Calculated properties

formula	space group	system	theory	remark	result	measured
perovskite cesium calcium chloride	-	gap: G0W0	the Bethe-Salpeter equation (on r²SCAN's bands)	-	binding energy of the lowest singlet exciton by the Bethe-Salpeter equation 1.348 eV; height of the first bright exciton above the lowest singlet 92 meV; separation of the lowest singlet from the first that isn't dark 92 meV; total oscillator strength of the first bright exciton 9.62 per nm³; best-polarised oscillator strength of the first bright exciton 9.6 per nm³	-
rock-salt KCl	Fm-3m	-	r²SCAN0	-	calculated least direct gap 7.57 eV; density 1.99 g/cm³; energy above competing phases -350 meV/atom	band gap 8.48 eV (NaCl structure), density 1.984 g/cm³ (cubic, specific gravity)
Cs1 Hg1 Sb1 Se3	Cmcm	-	r2SCAN	-	net magnetic moment 0.00 μB per atom	-
Sn2Ga2S5	P-3m1	on the lattice of Ge2Ga2S5	LDA	-	density of states within about 0.2 eV of the Fermi level 0.179 states/eV per atom	-
Tl₂O (thallous oxide)	-	free-standing 2D crystal, two layers, turned 180°, Tl over a deeper Tl	PBEsol+D3(BJ)	-	binding energy of the two layers 0.691 J/m²	-
Na1 O6 Ta3	Immm	-	r2SCAN	-	centre of the filled O p states -6.21 eV	-
Heusler ScPd₂In	Fm3̄m	-	PBEsol	-	elastic constant C44 69.59 GPa; Poisson's ratio (Hill average) 0.359; longitudinal speed of sound in a polycrystal 4.617 km/s; transverse speed of sound in a polycrystal 2.163 km/s; elastic Debye temperature 281.6 K	-
Mg(N3)2	C2/m	-	r²SCAN+rVV10	-	formation energy 0.04 eV per atom	-
α-germanium monotelluride	-	-	r²SCAN+D4	-	formation energy -0.04 eV per atom	formation enthalpy -7.8 kcal/mol (298 K)
Pb3Sb2Te6	R-3m	-	r²SCAN+rVV10	-	net magnetic moment 0.00 μB per atom	-
α-tin	-	-	AM05	-	density of states within about 0.2 eV of the Fermi level 0.066 states/eV per atom	-
Cl2 Nb1 S2	C2/m	-	Slack's formula on r²SCAN+rVV10's elastic constants	-	lattice thermal conductivity at 300 K by Slack's formula 1.9 W/(m K)	-
delafossite ScCuO₂	R3̄m	-	PET-MAD-S 1.6 (machine-learned potential)	-	volume 12.7 Å³ per atom	volume 12.75 Å³/atom (diffraction)
Ga3 Ti1	Pm3̄m	-	r2SCAN	-	density 6.92 g/cm³; cohesive energy 3.63 eV/atom; states at Fermi level 0.564 per eV per atom	-
Br2 Cs1 F1	P4/mmm	-	r²SCAN, of the electrons alone, at long wavelengths	-	refractive index 1.822; birefringence 0.814	-
Ca₂NF (calcium nitride fluoride)	I4₁/amd	-	r2SCAN	-	calculated least direct gap 2.41 eV	-
BeTe	F-43m	-	PBEsol	without LO-TO splitting	highest zone-center phonon frequency 473 cm⁻¹	BeTe (F-43m): highest zone-centre phonon 461 cm⁻¹ (film, Raman scattering)
LiCu2Sn	P63/mmc	-	PBEsol with the coupling to phonons	-	Sommerfeld coefficient γ 2.50 mJ/(mol K²)	-
Ni₃TeO₆ (nickel orthotellurate)	R3	-	r²SCAN+U	-	density 6.36 g/cm³	-
Mo1 Nb2 S8 W1	-	free-standing 2D crystal	PBE	-	lattice constant a 3.264 Å; lattice constant b 11.35 Å; mean distance to the nearest neighbour 2.439 Å; height between the outermost atoms 3.162 Å; shortest distance from W to its first shell of neighbours 2.424 Å; longest distance from W to its first shell of neighbours 2.428 Å	-
AgScS2	P3121	no spin	r2SCAN	-	calculated band gap 1.26 eV	-
Ge1 Pb2 S4 Sn1	Cm	-	HSE06	-	calculated least direct gap 1.97 eV	-
Pt2 Th1	Fd3̄m	-	r2SCAN	-	volume 19.8 Å³ per atom	-
Hf1 Mn1 Te3	R3̄	-	r²SCAN+rVV10	-	formation energy -0.74 eV per atom	-
NiAs-type ScTe	P63/mmc	+1.2% uniaxial strain along [0001]	r2SCAN	-	density of states within about 0.2 eV of the Fermi level 0.708 states/eV per atom; mean Fermi velocity 3.640 10⁵ m/s; Drude plasma energy (mean over directions) 3.143 eV; Drude plasma energy (in the basal plane) 2.706 eV; Drude plasma energy (along c) 3.872 eV; resistivity times mean free path, ρλ (mean over directions) 19.50 10⁻¹⁶ Ω m²	-
O6 Pa1 Th2	Immm	-	r2SCAN	-	volume 14.4 Å³ per atom	-
S2 Sn1 Tl1	C2/m	-	PET-MAD, harmonic (on a structure that the potential relaxed and DFT didn't)	-	lowest optical phonon at Γ (negative if imaginary) by a learned potential -84 cm⁻¹; highest phonon at Γ without the LO shift by a learned potential 238 cm⁻¹; lowest phonon among the waves that double the cell (negative if imaginary) by a learned potential -91 cm⁻¹; most imaginary phonon (negative, or 0 if there is none) by a learned potential -91 cm⁻¹; top of the phonon spectrum by a learned potential 263 cm⁻¹	-
D022 vanadium trialuminide	-	-	LDA	-	density of states within about 0.2 eV of the Fermi level 0.203 states/eV per atom; mean Fermi velocity 2.172 10⁵ m/s	-
Fe1 Si1 W1	Pnma	-	r2SCAN	-	largest atomic moment 0.73 μB; magnetisation 0.00 T; size of the spin polarisation at Fermi level 0.0 %; lead of parallel spins over the best other order -35 meV per magnetic atom	-
B3 aluminum arsenide	-	-	HSEsol	-	net magnetic moment 0.00 μB per atom	-
VSbO₄ (vanadium antimonate)	P2₁/m	-	the Bethe-Salpeter equation (on r²SCAN's bands)	-	binding energy of the lowest singlet exciton by the Bethe-Salpeter equation 0.645 eV; height of the first bright exciton above the lowest singlet 0.000 meV; total oscillator strength of the first bright exciton 0.62 per nm³; best-polarised oscillator strength of the first bright exciton 1.9 per nm³; height of the lowest singlet exciton above the lowest triplet 139.0 meV	-
Cr1 F6 Li1 V1	R3	-	r2SCAN	-	net magnetic moment 0.67 μB per atom	-